Computed values

Task: estimate the GFN1-xTB (tight binding) result for zinc blende titanium carbide (F-43m, No. 216).
Answer: V/N 12.0 A^3/atom
As measured, TiC (Fm-3m) has a volume of 10.13 Å³/atom (diffraction).

Task: estimate the DFT (PBEsol) result for NbTiHfN3 (I4mm, No. 107).
Answer: calculated band-gap energy 0.00 eV

Q: What does DFT (PBEsol) give for zinc-blende BP (F-43m)?
A: The V/N is 11.5 A^3/atom.
Experiment gives it a volume of 11.68 Å³/atom (diffraction).

Task: estimate the r2SCAN meta-GGA result for KPdSe (P63/mmc).
Answer: mass per unit volume 4.82 g cm⁻³, E_hull (compound itself excluded from the hull) 127 meV per atom, cohesive energy Ec 3.25 eV atom⁻¹ and DOS(EF) 0.53 per eV per atom

Q: What does r2SCAN meta-GGA give for MgLi3B2C2 (P3m1, No. 156)?
A: The net magnetic moment μ is 0.00 μ_B/atom.

Q: What does r2SCAN meta-GGA give for Be2CuCo (Fm-3m, No. 225)?
A: The formation energy from the elements is -0.17 eV atom⁻¹.

Q: What does r2SCAN meta-GGA give for Cu4TlS3 (P4/mmm, No. 123)?
A: The mass per unit volume is 6.58 g cm⁻³, the E_hull (compound itself excluded from the hull) is 6 meV per atom, the cohesive energy Ec is 3.62 eV atom⁻¹ and the DOS(EF) is 0.45 per eV per atom.

Q: What does r2SCAN meta-GGA give for CsTaF6 (Iba2) (no spin)?
A: The mass per unit volume is 4.34 g cm⁻³ and the cohesive energy Ec is 5.26 eV atom⁻¹.

Task: estimate the DFT (PBEsol) result for TaSiB2 (R-3m, No. 166) (on the lattice of TaSiC2) (remark: without LO-TO splitting).
Answer: highest optical phonon frequency at Γ 731 1/cm

Q: What does r2SCAN meta-GGA give for NaTaO3 (sodium tantalate) (R3c, No. 161)?
A: The mass per unit volume is 7.07 g cm⁻³, the E_hull (compound itself excluded from the hull) is -54 meV per atom and the cohesive energy Ec is 6.41 eV atom⁻¹.
In the lab, NaTaO3 (Pnma) shows a density of 7.127 g/cm³ (single crystal).

Task: estimate the r2SCAN meta-GGA result for MgCuAs (P63mc).
Answer: V/N 16.3 A^3/atom
Measurements on MgCuAs (P4/nmm) find a volume of 16.31 Å³/atom (diffraction).

Task: estimate the r2SCAN meta-GGA result for Li4BN5 (R-3m, No. 166).
Answer: net magnetic moment μ 0.00 μ_B/atom